First-principles data

We ran PET-MAD-S 1.6 (machine-learned potential) on BaCuBi (space group P6<sub>3</sub>/mmc) and found that its cell volume per atom is 30.7 Å3/atom. Experiment gives it a volume of 30.43 Å³/atom (diffraction).